Formula	Space group	Functional	Cell volume per atom [Å3/atom]	measured
NaCl-type tin monosulfide	-	DFT-HSE06	24.3	volume 24.39 Å³/atom (diffraction)
YRuB2	#62	DFT-r2SCAN	12.4	-